DFT results

InAlSe2 in R3m, neutral O interstitial, 28-atom cell, from the pure elements by WC (remark: doubtful: it includes the strain energy of another functional's geometry) => defect formation energy -2.19 eV
monoclinic CsRbIn₂Cl₄ in P2/m by r2SCAN+rVV10 => In–Cl nearest-neighbor distance 3.17 Å, Rb–Cl nearest-neighbor distance 3.30 Å, Cs–Cl nearest-neighbor distance 3.37 Å
cubic LiCoC₄O₄ in P4̄3m, at 8 GPa by DFT-LDA => theoretical minimum direct band gap 4.177 eV
rhombohedral BaCaPBr in R3̄m by DFT (PBEsol) (remark: doubtful) => directionally averaged hole effective mass (harmonic mean) 5.101 m_e
hexagonal manganese tetraboride in P6₃/mmc by r2SCAN meta-GGA => volume per atom 7.2 Å³ per atom; vs observed: MnB4 (C2/m): volume = 7.33 Å³/atom (diffraction)
cubic VFeCoSn in F4̄3m by r2SCAN meta-GGA => 3d-projected electron count per V site in the occupied bands 3.9, band center ε_3d − EF of occupied V states -2.28 eV, 3d-projected electron count per Fe site in the occupied bands 7.0, band center ε_3d − EF of occupied Fe states -2.00 eV, 3d-projected electron count per Co site in the occupied bands 7.9, band center ε_3d − EF of occupied Co states -2.15 eV
hexagonal TiPdSb in P6̄2m by r2SCAN meta-GGA => intraband plasma frequency 0.87 eV, rms electron group velocity at EF 2.02 ×10⁵ m/s, resistivity–mean free path product (ρλ) 151 ×10⁻¹⁶ Ω m², ωp,min 0.86 eV, maximum plasma energy ħω_p 0.90 eV, resistivity scaling figure of merit ρλ for the best axis 142 ×10⁻¹⁶ Ω m²
AcCuAsH in P3m1 by r2SCAN meta-GGA => 6d-projected electron count per Ac site in the occupied bands 2.1, 5f-projected electron count per Ac site in the occupied bands 0.5, VBM-referenced center of mass of the occupied Ac 5f partial DOS -3.09 eV, 3d-projected electron count per Cu site in the occupied bands 9.7, VBM-referenced center of mass of the occupied Cu 3d partial DOS -2.83 eV, 4s-projected electron count per As site in the occupied bands 1.5
monoclinic CuC₂N₈·H₂O in C2/c by r2SCAN shifted to the HSE06 gap => n (λ = 589 nm, E at 56° to c) 1.65, refractive index along the b axis at 589 nm 1.75, 589 nm refractive index along an indicatrix axis inclined at 17° to a 1.89
orthorhombic Ga₅N₃O₃ in Pmm2 by DFT (PBEsol) => electron band mass 0.22 m_e
TiS₂ contact to ML BiOBr by r2SCAN+rVV10 => unrelaxed work of separation W_sep 0.220 J/m2, vertical separation dz at the interface 3.32 Å, contact work function 5.97 eV, E_vac(with sheet) − E_vac(without sheet) -0.116 eV
FeNi in Fd-3m by r2SCAN meta-GGA => L* value 83, CIELAB a* (+ red, − green) -2, colour coordinate b* 1, C* (CIELAB color) 3
CrAsSe in P213, at 300 K by r2SCAN meta-GGA => cubic-to-harmonic force ratio in percent at classical thermal displacements 16, four-phonon scattering as a percentage of all scattering of heat-carrying phonons 4, off-diagonal contribution to lattice thermal conductivity in percent 1
hexagonal HfMn₆Ga₂Sn₄ in P6/mmm by r2SCAN meta-GGA => absolute value of the nuclear quadrupole coupling constant of manganese 28.0 MHz, frequency of the uppermost Mn NQR line 8.40 MHz, principal component of the electric field gradient at the gallium site -8.02 ×10²¹ V/m², Ga-site field-gradient asymmetry parameter 0.00, absolute value of the nuclear quadrupole coupling constant of gallium 33.2 MHz, frequency of the uppermost Ga NQR line 16.6 MHz
monoclinic LaRhGe in P2₁/c by r2SCAN meta-GGA => ρλ along the worst axis 61.9 ×10⁻¹⁶ Ω m²
hexagonal FeGa₂Al₆ in P6̄2m, spins up-up-down by r2SCAN meta-GGA (remark: doubtful) => volume per atom 15.6 Å³ per atom
tetragonal Cu₃Ag₄(107) in I4/mmm by RPBE => surface energy per unit area 0.74 J/m2
Au (110) contact to ML SnSe by r2SCAN+rVV10 => unrelaxed work of separation W_sep 1.08 J/m2, vertical separation dz at the interface 2.54 Å, contact work function 4.97 eV, E_vac(with sheet) − E_vac(without sheet) -0.780 eV
monoclinic CaZrFe₂Si₂C in Cm by r2SCAN meta-GGA => intraband plasma frequency 1.24 eV, rms electron group velocity at EF 1.56 ×10⁵ m/s, resistivity–mean free path product (ρλ) 53.5 ×10⁻¹⁶ Ω m², ωp,min 0.99 eV, maximum plasma energy ħω_p 1.37 eV, resistivity scaling figure of merit ρλ for the best axis 45.5 ×10⁻¹⁶ Ω m²
Pt2HfGa in P63/mmc by r2SCAN meta-GGA => principal component of the electric field gradient at the hafnium site -16.3 ×10²¹ V/m², Hf-site field-gradient asymmetry parameter 0.00, absolute value of the nuclear quadrupole coupling constant of hafnium 1328 MHz, frequency of the uppermost Hf NQR line 285 MHz, principal component of the electric field gradient at the gallium site 11.4 ×10²¹ V/m², Ga-site field-gradient asymmetry parameter 0.00
orthorhombic Ce₃Os in Pnma by r2SCAN meta-GGA => magnetic moment per atom 0.88 μB per atom
cubic KMg₄Mn₆O₁₅ in Im3̄m by r2SCAN+U => ΔHf -2.34 eV per atom
In7Pb5 in Pmm2, +2.25% biaxial strain in the (001) plane, other dimensions held by HSE06 hybrid DFT => electronic DOS in a window of about ±0.4 eV centered on the Fermi energy 0.436 states/eV per atom, average in-plane stress (tensile positive) 1.776 GPa
monoclinic Sr₃Th₂ZrP₆ in C2/m by r2SCAN+rVV10 => E_above_hull 24 meV atom⁻¹, energy of cohesion 5.36 eV per atom, volumetric mass density 5.35 g/cc, heat of formation with spin-orbit effects included -1.543 eV per atom